First-principles data

formula & space group & system & theory & remark & result & measured \\
\hline
CuBe & Pm$\bar{3}$m, No. 221 & - & DFT-r2SCAN & - & energy of formation -0.11 eV per atom & - \\
TiSiC$_{2}$ & R3m, No. 160 & ε$_{biax}$ = +2% in the (0001) plane, all other strains zero & DFT-PBEsol & - & mean in-plane stress, positive in tension 8.466 GPa & - \\
BaCu$_{2}$Sn$_{2}$ & C2/m, No. 12 & - & DFT-r2SCAN & - & highest vibration at Γ, without the longitudinal shift 207 cm⁻¹; lowest optical vibration 76 cm⁻¹; frequency of Ba in step with its own copies 76 cm⁻¹ & - \\
platinum disulphide & P$\bar{3}$m1, No. 164 & nanosheet, 2L & PBE+D3(BJ) & - & cleavage energy 0.61 J/m² & - \\
GeAsSe & Pnna, No. 52 & nanosheet, 1 ML & PBE+D3(BJ) & - & cleavage energy 0.36 J/m² & - \\
ordered In$_{0.5}$Al$_{0.5}$P & P$\bar{4}$m2, No. 115 & ε$_{biax}$ = +2.4% in the (100) plane, all other strains zero & GW (G0W0 from PBEsol) & - & calculated band gap 1.97 eV & In0.5Al0.5P (alloy, F-43m): smallest direct gap = 2.61 eV (film, 6e+17 carriers per cm³, p-type cladding layer in laser structure, photoreflectance) \\
SnSi3 & P3m1 & -1.6% biaxial strain in the (0001) plane & GFN1-xTB (tight binding) & - & volume 23.6 Å³ per atom & - \\
NbAl & I4$_{1}$/amd, No. 141 & - & DFT-PBEsol & - & density of states within about 0.2 eV of the Fermi level 0.544 states/eV per atom; mean Fermi velocity 4.335 10⁵ m/s; Drude plasma energy (mean over directions) 4.264 eV; Drude plasma energy (in the basal plane) 3.600 eV; Drude plasma energy (along c) 5.350 eV; resistivity times mean free path, ρλ (mean over directions) 13.15 10⁻¹⁶ Ω m² & - \\
TlScZrS6 & C2/m & - & r2SCAN+rVV10 & - & density 4.48 g/cm³; energy above competing phases 36 meV/atom; cohesive energy 4.76 eV/atom & - \\
CaPb$_{3}$Te$_{4}$ & Pm$\bar{3}$m, No. 221 & - & PET-OMAD-S (machine-learned potential) & - & shear modulus (Hill average) 21.08 GPa; Young's modulus (Hill average) 54.15 GPa; highest zone-centre vibration of the computed cell 142.8 cm⁻¹; energy of mixing from CaTe and PbTe in the Fm-3m structure 8.381 meV/atom; Poisson's ratio (Hill average) 0.284; longitudinal speed of sound in a polycrystal 3.081 km/s & - \\
KCo2O4H & P-3m1 & - & DFT-r2SCAN & - & energy of formation -1.32 eV per atom & - \\
Hf$_{2}$Li & I4/mmm, No. 139 & - & DFT-PBEsol & - & lowest optical phonon at the zone centre (negative if imaginary) 128.4 cm⁻¹ & - \\
LaOs6B2C & I4/mmm & - & DFT-PBE & - & density 15.72 g/cm³; energy above competing phases 163 meV/atom; cohesive energy 7.56 eV/atom; states at Fermi level 0.74 per eV per atom & - \\
ZrO$_{2}$SCl$_{4}$ & P$\bar{1}$, No. 2 & - & DFT-HSE06 & - & calculated band gap 3.44 eV & - \\
PaNH$_{2}$ & Fm$\bar{3}$m, No. 225 & - & DFT-r2SCAN & - & energy of formation -0.58 eV per atom & - \\
hexagonal diamond elemental silicon & P6$_{3}$/mmc, No. 194 & - & DFT-PBE & - & calculated band gap 0.42 eV & band gap = 1.2 eV (4-layer polytype, optical transmission) \\
Ca$_{4}$Cu$_{3}$O$_{7}$ & Immm, No. 71 & - & DFT-PBE & - & net moment 0.00 μB per atom & - \\
Ra$_{2}$NdFeO$_{5}$ & P2$_{1}$/c, No. 14 & - & r2SCAN+U & - & energy to give off O2 7.01 eV per molecule & - \\
arsenous iodide & R$\bar{3}$, No. 148 & under 1.5 GPa pressure & r2SCAN+D3(BJ) & doubtful & hole mass (harmonic mean over directions) 0.831 m_e & - \\
ordered RaTe$_{0.8}$Se$_{0.2}$ & I4/m, No. 87 & - & DFT-r2SCAN & - & net moment 0.00 μB per atom & - \\
La$_{3}$MnPO$_{3}$Te & P4/nmm, No. 129 & - & DFT-HSE06 & - & net moment 0.00 μB per atom & - \\
La$_{6}$PbBi & Fm$\bar{3}$m, No. 225 & - & anisotropic Eliashberg theory in PBEsol & - & superconducting temperature by anisotropic Eliashberg theory 5.4 K & - \\
CsPd5SnS2 & P4/mmm & - & r2SCAN+rVV10 & - & highest plasma frequency of any direction 3.04 eV; difference between the highest and the lowest plasma frequency 2.30 eV & - \\
NiMnSb2O6 & P21/c & - & DFT-PBE & - & density 6.17 g/cm³; cohesive energy 4.46 eV/atom & - \\